First-principles data

At the HSE level, Ba2SrAl2As4 (space group C2/m, #12) shows a computed bandgap energy of 0.76 eV.

According to r²SCAN, rock-salt TiC (space group Fm-3m) has a wavelength of the dip in reflectivity of 480 nm and a reflectance at the dip of 45 %.

According to HSE, monoclinic lithium metazirconate has a computed bandgap energy of 5.52 eV. When Li2ZrO3 (C2/c) is measured, the smallest direct gap is 5.5 eV (powder, UV-vis diffuse reflectance).

According to r²SCAN, Y3Pd2Ag (space group Cmmm, #65) has a CIE L* of 75, a CIE a* of 1, a color parameter b* of 20 and a chroma (C*_ab) of 20.